DFT results

formula, space group, system, theory, remark, result, experimental value
AgAlS2(103) on a CuGaSe2(103) substrate, -, -, r2SCAN+rVV10 with dielectric-dependent hybrid r2SCAN band edges, not checked against measurements, VBO (AgAlS2 − CuGaSe2) -1.63 eV; CBO (AgAlS2 − CuGaSe2) 0.85 eV, -
Cs2BiSb2, Fmmm, -, r2SCAN+rVV10 shifted to the HSE06 gap, -, refractive index na at 589 nm 3.99; refractive index along the b axis at 589 nm 2.49; refractive index for 589 nm light polarised parallel to the c-axis 3.99, -
InAsSe, Pnma, -, r2SCAN+rVV10, -, formation energy from the elements -0.41 eV per atom, -
Ag(001)–TiO2-terminated SrTiO3(001) interface, -, -, r2SCAN+rVV10 with HSE06 band edges, -, Schottky barrier to the conduction band 0.21 eV, -
inverse Heusler RhFe2Si, -, -, r2SCAN, -, ε2^inter(0.5 eV) 20; ε2^inter(0.75 eV) 11; ε2^inter(1 eV) 13; ε2^inter(1.25 eV) 19; ε2^inter(1.5 eV) 30; ε2^inter(2 eV) 28, -
GaPd3Sr2Ge4, P-4m2, -, r2SCAN, -, ε2^inter(3 eV) 6.6; ε2^inter(5 eV) 7.9, -
Ti6O7, P-1, -, r2SCAN+U, -, ωp 1.62 eV; r.m.s. Fermi speed 2.29 ×10⁵ m/s; product of resistivity and mean free path 45.5 ×10⁻¹⁶ Ω m²; smallest principal plasma frequency 0.67 eV; largest principal value of ωp 2.54 eV; product of bulk resistivity and mean free path (ρ0λ) along the optimal axis 19.6 ×10⁻¹⁶ Ω m², -
Mn6CaGe6, P6/mmm, -, r2SCAN, -, ωp 3.22 eV; r.m.s. Fermi speed 3.96 ×10⁵ m/s; product of resistivity and mean free path 21.5 ×10⁻¹⁶ Ω m²; smallest principal plasma frequency 2.98 eV; largest principal value of ωp 3.65 eV; product of bulk resistivity and mean free path (ρ0λ) along the optimal axis 20.9 ×10⁻¹⁶ Ω m², -
IrMnGe, Pnma, -, r2SCAN, -, N(EF) including spin-orbit coupling 0.22 per eV per atom, -
Sc3PtNa3O8, R-3m, -, r2SCAN shifted to the HSE06 gap, -, refractive index extrapolated to infinite wavelength 1.94; high-frequency relative permittivity 3.78; refractive index at 589 nm 1.99; optical anisotropy Δn in the long-wavelength limit 0.169; double refraction for 589 nm light 0.186; Abbe coefficient 31, -
YbPtSn, P-62m, -, r2SCAN, -, unscreened intraband plasma energy 3.13 eV; lowest bare plasma energy over all polarisations 2.84 eV; lowest-energy plasmon 14.42 eV; negative of the ratio of the real to the imaginary part of the permittivity at 633 nm 0.05; solar energy absorption of an opaque layer 46 %; visible light transmittance of a 10 nm film 30 %, -
RbAgMnCl4, P21/m, -, r2SCAN+U+rVV10, -, electron band mass 0.47 m0, -
AlPd2(100) surface, Pnma, terminated by Pd over Pd, r2SCAN, -, surface energy per unit area 1.79 J/m2, -
anatase (titanium(IV) oxide), -, interstitial lithium, HSE06, -, donor level (+/0) above Ev 3.68 eV; donor level (+/0) below Ec 0.00 eV, -
Al2O3, -, "Ga migration by the vacancy mechanism, θ-phase, on Al's site, paired with a vacancy of Al, charge -3", r2SCAN, this method missed its lab check, migration energy along the [0 1 0] direction 2.56 eV, -
MnNi2Pt3, P-3m1, -, r2SCAN, -, modulus of elasticity in shear 92 GPa; Young's modulus of elasticity 240 GPa, -
molybdenum dioxydibromide, Cc, -, r2SCAN+rVV10, -, calculated VBM–CBM gap 1.52 eV, -
A15 V3Si, Pm-3n, -, "PET-OMATPES (a learned potential that was trained on r2SCAN), at its own relaxed structure and not DFT's", -, formation energy from the elements -0.51 eV per atom, "formation enthalpy -185.6 kJ/mol (powder, calorimetry)"
HfCs2O3, Cmcm, -, r2SCAN, -, crystal density 6.33 g/cm³; E_compound − E_competing phases -71 meV/atom; E_coh per atom 5.40 eV per atom, -
Sc4Rh5Ga, P4/mmm, -, r2SCAN, -, ε′(633 nm) -3.0; Im(ε) at 633 nm 13, -
Zn16RuY2, R3m, -, r2SCAN, -, shortest Zn–Zn distance 2.51 Å; Ru–Zn nearest-neighbor distance 2.58 Å; Y–Ru nearest-neighbor distance 2.93 Å; Y–Zn nearest-neighbor distance 3.07 Å, -
CmP5, P21/m, -, r2SCAN, -, energy separation to the next valence band of the same spin 0.14 eV, -
AlInV6, Pm-3, -, r2SCAN, -, d ln μ/d ln V of the magnetic moment μ 2.52; inverse volume compressibility 117 GPa, -
AlCdSiAs3, C2221, -, HSE06, -, formation energy from the elements -0.31 eV per atom, -